Simulation summary

[r²SCAN] SrFe2C2 (I4/mmm): reflectance (λ = 450 nm) = 33 %, reflectance (λ = 550 nm) = 42 %, reflectance (λ = 633 nm) = 47 %, reflectance (λ = 650 nm) = 47 %
[r²SCAN] monoclinic Co4BP3 (Pm, no. 6): density of states at the Fermi level = 0.18 per eV per atom
[r²SCAN] tetragonal ordered ZnSn0.5Si0.5P2 (I-4, no. 82), for T = 300 K: median mean free path of heat-carrying phonons = 500 nm, thermal-conductivity-weighted median phonon group velocity = 3.2 km/s, κ-weighted median phonon relaxation time = 160 ps
[r²SCAN] Ca3MoO5 (P-1): formation energy from the elements = -2.79 eV atom⁻¹
[r²SCAN] tetragonal ZnBeSe2 (zinc beryllium selenide) (I-42d, no. 122) (remark: signs depend on the cell's orientation): piezoelectric matrix element d14 (strain-charge form) = -1.5 pC/N, piezoelectric matrix element d36 (strain-charge form) = -2.1 pC/N
[GGA-PBEsol] tetragonal NaCa2PO (P4/mmm, no. 123): elastic-constant Debye temperature TD = 538.3 K
[HSE06 + SOC] BaCaMgBi2 (Cmc21), holes: Seebeck coefficient at 900 K and a carrier concentration of 1e+19 cm⁻³ = 75 μV K⁻¹, Seebeck coefficient at 900 K and a carrier concentration of 1e+20 cm⁻³ = 126 μV K⁻¹
[r2SCAN+rVV10] a-(Ti0.67Si0.21Hf0.12)O2 (remark: a learned potential made the glass): optical relative permittivity ε_opt = 4.50, static dielectric constant = 18.4
[r²SCAN] La2Pt3ZnGa4 (P-4m2): compression modulus = 117 GPa
[HSE] monoclinic PdSeO4 (11-1) (C2/c, no. 15), outermost layer SeO2, subsurface O, from the bulk band edges: CBM depth below vacuum = 4.89 eV
[r2SCAN with HSE06 band edges] Ga3AlN4 (P-43m), Ho on Ga's site: E_ZPL (electron capture, initial charge +1) = 3.47 eV, relaxation energy E_rel (electron capture, initial charge +1) = 0.52 eV, average phonon energy for electron capture in charge state +1 = 59 meV, Huang–Rhys factor (lower bound) for electron capture in the +1 charge state = 8.7, classical ΔEb for nonradiative electron capture at charge +1 = 4.23 eV, photoluminescence peak energy for radiative recombination of a conduction-band electron with the defect in charge state +1 = 2.95 eV
[r²SCAN] orthorhombic LaMn6Ge6 (lanthanum manganese germanide) (Cmmm, no. 65), (100) surface: surface energy γ = 1.09 J/m2
[r2SCAN+U+rVV10] monoclinic RbSrMnBr5 (rubidium strontium manganese bromide) (C2/c, no. 15): shortest Mn–Br distance = 2.51 Å, shortest Sr–Br distance = 2.91 Å, shortest Rb–Br distance = 3.31 Å
[r2SCAN shifted to the HSE06 gap] rhombohedral ZnAl4As4Se (R3m, no. 160): zero-frequency electronic refractive index = 2.76, high-frequency relative permittivity = 7.64, refractive index at 589 nm = 3.00, birefringence Δn at long wavelengths = 0.018, Δn(589 nm) = 0.030, photon energy hν at the 1 per micron onset of direct absorption = 2.66 eV
[r2SCAN with HSE06 band edges] celestine (SrSO4) (Pnma, no. 62), N replacing O (N_O), Wyckoff position 8d at (0.08, 0.02, 0.81): (2+/+) double donor level above the valence band = 1.35 eV, (2+/+) double donor level below the conduction band = 6.74 eV, (+/0) donor level above the valence band = 1.59 eV, (+/0) donor level below the conduction band = 6.50 eV, (0/-) acceptor level above the valence band = 2.72 eV, (0/-) acceptor level below the conduction band = 5.37 eV
[r2SCAN+rVV10] Y6PtBi2 (P-62m): saturation magnetisation μ_0M_s = 0.20 T, spin polarisation P(EF) = 32 %
[RS-DDH] monoclinic Cs2Cd2SSe2 (C2/m, no. 12), under biaxial strain of -1% in the (100) plane: calculated minimum direct band gap = 2.887 eV
[r²SCAN] monoclinic Hf4ZrC4 (hafnium zirconium carbide) (C2/m, no. 12): volume = 14.0 Å^3/atom
[r2SCAN+rVV10] RbPdI2Br6 (P1): abs(m_spin) on Pd (SOC) = 0.41 μ_B
[r²SCAN] tetragonal Ca-Cu-Zn compound CaCu2Zn2 (I4/mmm, no. 139): energy width ΔE of the hyperbolic window = 0.00 eV, mean interband ε″ (800–2500 nm) = 45
[r2SCAN+rVV10] C9H10BrNO4S (P-1): average atomic basin volume of carbon from Bader analysis = 9.6 Å^3, average atomic basin volume of hydrogen from Bader analysis = 5.8 Å^3, average atomic basin volume of oxygen from Bader analysis = 16.8 Å^3, average atomic basin volume of nitrogen from Bader analysis = 13.4 Å^3, average atomic basin volume of sulfur from Bader analysis = 5.6 Å^3, average atomic basin volume of bromine from Bader analysis = 39.0 Å^3
[r²SCAN] orthorhombic La-In-Ga-Sn compound LaInGaSn (Pmmm, no. 47): absorption cross section per particle volume (C_abs/V) for a small sphere immersed in water, 400 to 700 nm = 14 μm²/μm³, absorption cross section per particle volume (C_abs/V) for a small sphere immersed in water, 700 to 1350 nm = 3.3 μm²/μm³
[r2SCAN+rVV10] MnTeSe4 (C2/m): Mn 3d partial density of states at the Fermi level per eV per Mn atom = 0.27, Te 5s partial density of states at the Fermi level per eV per Te atom = 0.059, Te 5p partial density of states at the Fermi level per eV per Te atom = 0.043, Se 4p partial density of states at the Fermi level per eV per Se atom = 0.24
[r²SCAN] tetragonal Zr5Ga2Ge (zirconium gallium germanide) (I4/mcm, no. 140): Ge NQCC (absolute value) = 9.87 MHz, frequency of the uppermost Ge NQR line = 1.65 MHz
[r2SCAN+rVV10] ZnInAsTe (R3m): cv at 298 K = 0.249 kJ/(kg K)
[r2SCAN with HSE06 band edges] Sr–AlGaSb2(001) interface (remark: this method failed a lab check: a barrier's change between two contacts on one III–V crystal; this method failed a lab check: a barrier's change between two nitrides or other such compounds on Si or Ge): n-type Schottky barrier = 0.37 eV, p-type Schottky barrier = 0.48 eV
[r²SCAN] hexagonal SnTaS2 (tin tantalum sulfide) (P-6m2, no. 187) (remark: metallic, and in good metals electrons carry most of the heat): bulk/shear modulus ratio = 2.41, longitudinal sound velocity vL = 4.15 km/s, S-wave velocity VS = 2.15 km/s, average speed of sound = 2.40 km/s, Debye temperature (ΘD) = 259 K, minimum lattice thermal conductivity κ_min = 0.62 W/m·K [expt.: SnTaS2 (P63/mmc): Debye temperature 229 K (polycrystal, calorimetric, T^3 term of the heat capacity)]
[r2SCAN+U and HSE06] trigonal NiPdV2O8 (nickel palladium vanadium oxide) (P-3m1, no. 164): maximum polar-mode LO frequency ωLO = 1065 cm⁻¹
[MACE-MPA-0 (machine-learned potential)] orthorhombic In5GaP4Sb2 (C222, no. 21), under uniaxial strain of +0.5% in the [010] direction: energy difference ΔE with respect to the unstrained lattice = 0.082 meV/atom, uniaxial stress σ (positive in tension) = 0.192 GPa
[G0W0 with spin-orbit coupling] Hg5Re2O10 (P21/c): calculated bandgap energy = 2.89 eV
[GGA-PBEsol] WSe3 (Im-3): lowest zone-center optical phonon frequency (negative if imaginary) = 86.64 cm⁻¹
[r2SCAN+U+rVV10] LiAgFeBr5 (C2/c): electron effective mass = 24.00 mₑ